formula & symmetry & case & method & remark & result & experiment \\
\hline
V$_2$MgSr$_3$O$_9$ & #164 & Si$_\text{V}$ defect, on 1 of 6 sublattice sites & MS0 & doubtful: it includes the strain energy of another functional's geometry & substitution energy 1.80 eV & - \\
tetragonal AgCs$_2$F$_4$ & - & - & r2SCAN meta-GGA & - & volume 20.9 Å³ per atom & volume = 21.27 Å³/atom (diffraction) \\
Al$_4$Fe$_8$Y & #139 & - & r2SCAN meta-GGA & - & net magnetic moment 1.46 μB per atom & - \\
In4SnGeS8 & R3m & - & r²SCAN+rVV10 & - & states at Fermi level with spin-orbit coupling 0.17 per eV per atom & - \\
rock-salt RbI & - & - & MS2 & - & longitudinal speed of sound 2.27 km/s; transverse speed of sound 1.24 km/s; Debye temperature 106 K & longitudinal speed of sound = 2.24 km/s (B1, polycrystal), transverse speed of sound = 1.16 km/s (B1, polycrystal), Debye temperature = 108 K (NaCl structure, 298 K, from elastic constants) \\
AlBa$_2$NaP$_3$ & #12 & - & r²SCAN+rVV10 & - & electrons per atom (filled shells, Ba 5p) 6.0; band centre from the valence band top (filled shells, Ba 5p) -13.40 eV; electrons per atom (filled shells, Al 3p) 1.9; electrons per atom (filled shells, P 3p) 4.5; band centre from the valence band top (filled shells, P 3p) -2.22 eV & - \\
Cu$_6$Tl$_2$SeS$_3$ & #8 & - & DFT (PBEsol) & doubtful: the gap is so narrow that the bands may be inverted & mean electron effective mass 0.34 electron masses & - \\
ScSiTe$_3$ & #162 & - & r²SCAN+rVV10 & - & mean on site force constant (Sc) 100 N/m; mean on site force constant (Si) 213 N/m; mean on site force constant (Te) 101 N/m & - \\